First-principles data

Crystal & Symmetry & Case & Theory & Remark & Result & experimental value \\
\hline
Hf$_{6}$NiAs$_{2}$ & P-62m & - & r2SCAN & metallic, and in good metals electrons carry most of the heat & B/G 1.69; speed of longitudinal sound waves 4.53 km s⁻¹; v$_{t}$ 2.61 km s⁻¹; Debye sound velocity v$_{D}$ 2.89 km s⁻¹; Debye temp. 325 K; minimum lattice thermal conductivity κ$_{min}$ 0.77 W/(m·K) & - \\
HfCuSiAs & P4/nmm & electrons & r2SCAN with spin–orbit coupling & The undoped crystal's own electrons and holes change the coefficient by 10 μV/K or more up to 10²¹ per cm³ at 300 K, up to 10²¹ at 600 K and up to 10²¹ at 900 K, and the second set's often at heavier doping and lower temperature too. Those values hang on the overlap, and on giving electrons and holes the same relaxation time. r2SCAN can close a real gap & maximum S²σ/τ at room temperature 0.82 ×10¹⁰ W/(m K² s); maximum S²σ/τ at 600 K 4.5 ×10¹⁰ W/(m K² s); maximum S²σ/τ at 900 K 7.5 ×10¹⁰ W/(m K² s) & - \\
Mg$_{3}$In$_{13}$ & P4/mmm & - & r2SCAN & - & E$_{f}$ 0.0 eV per atom & - \\
SrPd6Ga4 & P-6m2 & - & r2SCAN & - & volume 17 Å³/atom & - \\
Cs$_{2}$TcCl$_{4}$F$_{2}$ & C2/m & - & r2SCAN+rVV10 & - & separation of the two highest valence bands in the VBM spin channel 0.01 eV & - \\
Sc$_{3}$CuO & Pm-3m & - & PBEsol & - & lowest optical-branch frequency at the BZ center (negative for an imaginary mode) 118.2 cm⁻¹ & - \\
NH$_{4}$BH$_{4}$ & Pma2 & - & HSE06 & - & calculated minimum direct energy gap 6.96 eV; calculated band-gap energy (incl. SOC) 6.96 eV & - \\
HfZrMo$_{2}$N$_{4}$ & P2/m & - & PBEsol & - & volume 11 Å³/atom & - \\
Cs$_{2}$(HF)(HF$_{2}$)Cl & Fmm2 & - & r2SCAN & - & electron effective mass along [001] 0.45 m₀; electron effective mass along the b axis 0.48 m₀; electron effective mass m$_{e}$* along the a direction 0.56 m₀ & - \\
YZn(111) grown on ZnTiO$_{3}$(0001) & - & - & r2SCAN+rVV10 & - & closest atomic contact across the interface 2.32 Å; interface dipole -0.63 eV & - \\
francisite-type BiCu$_{3}$O$_{2}$(SeO$_{3}$)$_{2}$Br & - & - & r2SCAN+rVV10 & - & magnetization M 0.2 μB per atom & - \\
MgYAu$_{2}$Hg$_{2}$ & P-3m1 & - & HSE06 & - & lowest optical-branch frequency at the BZ center (negative for an imaginary mode) 35.14 cm⁻¹ & - \\
Y$_{2}$MgIr$_{4}$Si$_{3}$ & P-4m2 & - & r2SCAN & - & unscreened free-electron (Drude) plasma energy 3.97 eV; lowest principal unscreened plasma frequency 3.69 eV; energy of the lowest plasmon mode 19.05 eV; solar absorptance of an opaque sample 46 %; visible light transmittance of a 10 nm film 26 %; spectral width of the indefinite-permittivity range 0.00 eV & - \\
rubidium tin trichloride & Amm2 & - & PBEsol+D3 & doubtful: it includes the strain energy of another functional's geometry & E$_{f}$ -1.5 eV per atom & - \\
MoRuRhIr & Pmmm & - & r2SCAN & - & interband contribution to ε$_{2}$ at 0.5 eV 72; interband contribution to ε$_{2}$ at 0.75 eV 100; interband contribution to ε$_{2}$ at 1 eV 77; interband contribution to ε$_{2}$ at 1.25 eV 75; interband contribution to ε$_{2}$ at 1.5 eV 65; interband contribution to ε$_{2}$ at 2 eV 47 & - \\
MnGaSi & I4/mmm & - & r2SCAN & - & L* (CIELAB colour) 70; a* (CIELAB colour) -4; CIELAB b* -2; colour coordinate C* (CIELAB) 5 & - \\
NaSrCd$_{2}$GeBi & P3m1 & - & r2SCAN+rVV10 & - & E$_{f}$ -0.5 eV per atom & - \\
NiCu$_{4}$ & I4/mmm & - & r2SCAN & - & shortest Ni–Cu bond length 2.48 Å; minimum Cu–Cu interatomic distance 2.52 Å & - \\
AgZrGe2O7 & C2 & - & HSE06 & - & calculated E$_{gap}$ 2.1 eV & - \\
ErPt & Pnma & - & r2SCAN & - & Er 5d electron count per atom (filled states) 2.0; occupied Er 5d band center relative to the Fermi level -2.92 eV; Pt 5d electron count per atom (filled states) 9.0; occupied Pt 5d band center relative to the Fermi level -3.53 eV & - \\
K$_{2}$ZnTe$_{2}$ & Ibam & - & r2SCAN & - & ion-clamped dielectric constant (r²SCAN) 4.54 & - \\
4H-SiC(000-1) contacted by Au$_{3}$Cu & - & - & r2SCAN & - & specific interface energy γ$_{i}$ 1.25 J m⁻² & - \\
Fe$_{5}$Pt$_{6}$Co & Cmmm & - & PBEsol & - & N(E) within ~0.4 eV of E$_{F}$ 0.784 states/eV per atom; spin polarization P close to the Fermi level -41.00 %; maximum local spin moment 3.008 μ_B & - \\
(1 3 1) Ca$_{5}$Sn$_{2}$ surface & Cccm & - & r2SCAN & - & surface energy γ 0.6 J m⁻² & - \\
Sr2Pt4CuAs3 & P-4m2 & - & r2SCAN & - & N(E$_{F}$) 0.42 per eV per atom & - \\
LaPt$_{3}$S$_{4}$ & Pm-3n & - & r2SCAN & - & E$_{f}$ -1.1 eV per atom & - \\
LaTeS & P4/nmm & - & HSE06 & - & calculated E$_{gap}$ 0.0 eV & - \\
KErO$_{2}$ & R-3m & electrons & HSE06 & - & S (300 K, doping 1e+18 cm⁻³) -548 μV/K; S (300 K, doping 1e+19 cm⁻³) -352 μV/K; S (300 K, doping 1e+20 cm⁻³) -169 μV/K; S (300 K, doping 1e+21 cm⁻³) -48 μV/K & - \\
Sr$_{7}$GeN$_{6}$ & Pbcn & substitutional S on the N site, position 8d, fractional coordinates 0.17, 0.09, 1.0, host decomposition products as chemical reservoirs & r2SCAN with HSE06 band edges & further charges may be stable & E$_{form}$ at the VBM (q = 0) 1.66 eV & - \\
CsCl-type ScAu & - & - & r2SCAN+D3 & - & E$_{f}$ -0.9 eV per atom & formation enthalpy -152 kJ/mol \\
(0 1 1) Y$_{4}$PtGa$_{3}$ surface & Imm2 & Y termination above Pt & r2SCAN & - & WF 3.2 eV & - \\
Mg3Zn8Al & Cm & neutral Al-on-Mg antisite (next to 1 Al, 3 Mg and 12 Zn), 36-atom cell, from the pure elements & r2SCAN+D3(BJ) & - & E$_{f}$ 0.8 eV & - \\